Computed values

Compound & Space group & System & measured & Method & Remark & Result \\
\hline
MgCuN & P42/mmc & - & - & HLE17 & - & mean electron mass 0.24 electron masses \\
monoclinic Cu1 Hf1 Li1 Se3 & P2_1/m & - & - & r2SCAN & - & theoretical least direct gap with spin-orbit coupling 0.52 eV \\
orthorhombic Bi2 S1 Se2 & Pnma & nitrogen-for-sulfur substitution, under the most favorable growth conditions for the defect & - & r2SCAN+rVV10 with HSE06 band edges & - & formation energy with Fermi level at valence band top (charge +3) 1.54 eV; formation energy with Fermi level at valence band top (charge +2) 1.94 eV; formation energy with Fermi level at valence band top (charge +1) 2.48 eV; formation energy with Fermi level at valence band top (charge -1) 3.59 eV \\
a-NbO1.52N0.65/single-layer MoTe2 heterojunction & - & - & - & r2SCAN with hybrid band edges & a learned potential made the glass; this method failed its lab check & electron barrier -0.351 eV; hole barrier 2.582 eV \\
PbO & P63mc & - & PbO (phase not stated): cohesive energy = 662 kJ/mol (heats of formation), formation enthalpy = -217.32 kJ/mol (298.15 K); PbO (α, P4/nmm): density = 9.13 g/cm³ & r2SCAN+rVV10 & - & energy above hull 87 meV/atom; cohesive energy 4.16 eV/atom; density 8.86 g/cm³; formation energy with spin-orbit coupling -1.066 eV/atom \\
monoclinic Ga1 In1 O5 Zn2 & Cm & - & Ga1 In1 O5 Zn2 (P63/mmc): electron mass = 0.2 m_e (Seebeck coefficient against carrier density) & r2SCAN & - & electron mass (along b) 0.23 m_e; electron mass (along a) 0.24 m_e; electron mass (normal to the ab plane) 0.26 m_e \\
tetragonal Br5 Cl1 Rb2 Ru1 & I4mm & - & - & r2SCAN & - & lowest optical phonon at the zone centre (negative if imaginary) -41.29 cm⁻¹ \\
monoclinic O3 Y2 & C2/m & - & - & PET-OMat-S+D3(BJ) (machine-learned potential) & - & highest zone-centre vibration of the computed cell 595.2 cm⁻¹ \\